{"formula": "BaWO4", "sg": "I41/a", "case": "on the lattice of PbWO4", "xc": "optB88-vdW", "calculated smallest valence-to-conduction band gap at the same k-point [eV]": 4.609}
{"formula": "Ti-Mo compound TiMo3", "sg": "#123", "xc": "r2SCAN meta-GGA", "DOS near EF (about ±0.2 eV) [states/eV per atom]": 0.697, "mean carrier speed at the Fermi energy [10⁵ m/s]": 5.793, "polycrystalline shear modulus in the Voigt-Reuss-Hill approximation [GPa]": 90.50, "E_Hill [GPa]": 239.2, "elastic constant C11 [GPa]": 393.9, "elastic constant C12 [GPa]": 152.6}
{"formula": "La-Cd-Bi compound LaCd4Bi4", "sg": "#12", "xc": "r2SCAN meta-GGA", "enthalpy of formation [eV atom⁻¹]": -0.25}
{"formula": "Hf1 S1 Se2 Sn1 Te1", "case": "freestanding sheet", "xc": "HSEsol", "remark": "doubtful: the step to a band edge, which was taken from another method's bands, may not hold here", "calculated electronic band gap [eV]": 0.00}
{"formula": "In2AlN3", "sg": "I-4m2", "xc": "DFT (PBE)", "effective mass of electrons [m_e]": 0.07}
{"formula": "TlIrO3 (thallium iridium oxide)", "sg": "#194", "case": "wavelength: 633, thickness: 10", "xc": "r2SCAN, from the optical spectrum", "Drude plasma frequency [eV]": 3.17}
{"formula": "Hf1 S2 Te3 Zr2", "sg": "#166", "xc": "the learned potential PET-MAD, at its own relaxed structure and not DFT's", "MLIP-relaxed volume [A^3/atom]": 26.59, "MLIP formation energy (MLIP-relaxed structures) [eV atom⁻¹]": -1.374, "formation energy with respect to competing phases, with relaxations and energies from the same ML interatomic potential [meV per atom]": 30}
{"formula": "Cl1 F6 H1 K2", "sg": "#14", "xc": "HSE06 hybrid DFT", "total (electronic + ionic) dielectric constant": 6.8}
{"formula": "rock-salt CsF", "sg": "#225", "xc": "PET-OMAD-S (machine-learned potential)", "atomic volume [A^3/atom]": 26.3, "experiment": "volume = 27.11 Å³/atom (diffraction)"}
{"formula": "HfZr2CN2", "sg": "P3m1", "xc": "DFT (PBEsol)", "lowest zone-center optical phonon frequency (negative if imaginary) [1/cm]": 126.2, "basal-plane resistivity due to electron-phonon scattering at 300 K [μΩ-cm]": 13.72, "phonon-limited resistivity along the c axis at 300 K [μΩ-cm]": 13.76, "dimensionless electron–phonon coupling λel-ph": 0.584, "electron MFP at 300 K [nm]": 6.840}
{"formula": "Rb2PbCl6 (rubidium lead chloride)", "sg": "#225", "xc": "MACE-MPA-0 (machine-learned potential)", "enthalpy of formation [eV atom⁻¹]": -1.44, "experiment": "formation enthalpy = -1293 kJ/mol (single crystal, 298 K)"}
{"formula": "fluorite CdF2", "xc": "PET-OMAD-S (machine-learned potential)", "polycrystalline Poisson's ratio ν (Hill average)": 0.377, "longitudinal wave velocity of the polycrystalline aggregate [km/s]": 4.748, "vt (polycrystal) [km/s]": 2.111, "Debye characteristic temperature from elastic data [K]": 301.2, "experiment": "Poisson's ratio = 0.36 (fluorite, 295 K, Hill average of single-crystal constants, ultrasonic pulse), longitudinal speed of sound = 4.838 km/s (fluorite, 295 K, Hill average of single-crystal constants, ultrasonic pulse), transverse speed of sound = 2.26 km/s (fluorite, 295 K, Hill average of single-crystal constants, ultrasonic pulse), Debye temperature = 328.5 K (fluorite, calorimetric)"}
{"formula": "Ga4 Ge3 O12", "sg": "#12", "case": "temperature: 300", "xc": "Boltzmann equation in r2SCAN", "isotropic average of the lattice thermal conductivity tensor at 300 K (Boltzmann transport, r2SCAN meta-GGA) [W/(m K)]": 16.08}
{"formula": "As5 O9 Tl3", "sg": "#157", "xc": "HSE06 hybrid DFT", "calculated smallest valence-to-conduction band gap at the same k-point [eV]": 4.230}
{"formula": "SrCa2CdO4 (strontium calcium cadmium oxide)", "sg": "#65", "xc": "r2SCAN, averaged at 300 K", "direction-averaged hole mass [m_e]": 1.30}
{"formula": "CsLiRu2O6", "sg": "P-31m", "xc": "r2SCAN+rVV10", "net magnetization [μB per atom]": 0.00}